DFT results

## Sr2CuInO3S (P4/nmm), electrons
r2SCAN + SOC results
highest power factor over relaxation time (300 K): 2.1 ×10¹⁰ W/(m K² s)
highest power factor over relaxation time (600 K): 5.5 ×10¹⁰ W/(m K² s)
highest power factor over relaxation time (900 K): 9.1 ×10¹⁰ W/(m K² s)

## Ga4 Ir2 Ru1 (I4/mmm)
r²SCAN results
remark: metallic, and in good metals electrons carry most of the heat
bulk over shear modulus: 2.31
longitudinal sound speed: 5.09 km/s
transverse sound speed: 2.67 km/s
mean sound speed: 2.98 km/s
Debye temperature: 359 K
minimum lattice thermal conductivity: 0.95 W/(m K)

## Ba3 Co1 O6 Sc1 (R-3c)
r2SCAN+U results
isochoric specific heat at 298 K: 0.370 J/(g K)

## a-Si20.6P8.2Y3.9O67.4
r2SCAN+rVV10 results
remark: a learned potential made the glass; this method failed its lab check; its conductivities tend to be low
Allen-Feldman thermal conductivity (600 K): 0.911 W/(m K)

## Ir5 Ru1(100) slab (Cmmm), 3.8 Å film
r2SCAN+SOC results
density of states within about 0.2 eV of the Fermi level: 1.774 states/eV per atom

## ordered Cd0.5Zn0.5S (Pmc21), substitutional Li on the Zn site (Li_Zn)
r2SCAN with HSE06 band edges results
unpaired electrons (charge +1): 0.00
unpaired electrons (charge 0): 1
unpaired electrons (charge -1): 0.00

## K2 O6 P2 Sr1 (C2/m)
HSE results
calculated band gap: 6.32 eV

## Cu1 Ga3 Pd4 Y2 (P-4m2)
r²SCAN results
colour CIELAB (L*): 81
colour CIELAB (a*): 6
colour CIELAB (b*): 16
colour CIELAB (C*): 17

## ZrAuZn2 (F-43m)
GGA-PBEsol results
lowest optical phonon at the zone centre (negative if imaginary): 116.7 cm⁻¹
electron-phonon coupling constant λ: 0.695
electrons' mean free path at 300 K: 3.724 nm

## Ge3Sn5 (R3m)
r²SCAN results
lowest optical phonon at the zone centre (negative if imaginary): 32.59 cm⁻¹

## C1 O1 V2 (P63/mmc)
HSE results
remark: without LO-TO splitting
top optical phonon: 801 cm⁻¹

## Br1 Cl3 Cs2 Sn1 (I4mm)
r²SCAN results
energy of formation: -1.77 eV per atom

## Ag3Au4Ga (I4/mmm)
r²SCAN results
calculated band gap with spin-orbit coupling: 0.00 eV

## LaSc2In2Ga (I4/mmm)
GGA-PBEsol results
longitudinal speed of sound in a polycrystal: 4.070 km/s
transverse speed of sound in a polycrystal: 2.117 km/s
elastic Debye temperature: 248.2 K

## As2 S2 Se1 (R-3m)
r2SCAN+rVV10 results
bulk over shear modulus: 1.59
longitudinal sound speed: 4.06 km/s
transverse sound speed: 2.37 km/s
mean sound speed: 2.63 km/s
Debye temperature: 283 K
minimum lattice thermal conductivity: 0.64 W/(m K)

## Rb2 S1 Se2 Sn1 (P-1)
r2SCAN + SOC results
valence spin splitting: 0.00 meV
valence spin splitting coefficient α: 0.00 eV Å
conduction spin splitting: 0.00 meV
conduction spin splitting coefficient α: 0.00 eV Å

## CoPdNi2Si4 (Pm), +3% biaxial strain in the (001) plane
PET-MAD-S 1.6 (machine-learned potential) results
volume: 12.9 Å³ per atom

## Be1 Si1 Sr1 (P63/mmc)
r²SCAN results
volume: 21.6 Å³ per atom

## F8 K1 Pd2 Zn1 (P-1)
r²SCAN results
hole mass (at 5° from c): 1.9 m_e
hole mass (at 5° from a): 8.3 m_e
hole mass (normal to the ac plane): 33 m_e

## VO2(B)
r2SCAN+U results
volume: 11.4 Å³ per atom
measured: volume 11.42 Å³/atom (diffraction)

## EuSbO4 (P21/c)
r²SCAN results
mean on site force constant (Eu): 214 N/m
mean on site force constant (Sb): 546 N/m
mean on site force constant (O): 212 N/m

## Ga1 Ni1 Ti1 (P-62m)
r²SCAN results
remark: the magnetic order is undecided
largest atomic moment: 0.20 μB
magnetisation: 0.10 T
size of the spin polarisation at Fermi level: 55 %
lead of parallel spins over the best other order: 2 meV per magnetic atom

## LaCuZn2 (Cmcm)
r²SCAN results
field gradient Vzz (La): -9.08 ×10²¹ V/m²
field gradient's asymmetry (La): 0.53
quadrupole coupling size (La): 45.2 MHz
highest NQR line (La): 9.41 MHz
field gradient Vzz (Cu): 7.96 ×10²¹ V/m²
field gradient's asymmetry (Cu): 0.12

## K2BeTiO4 (Pca21), (100) surface
r2SCAN+rVV10 results
surface energy: 0.63 J/m²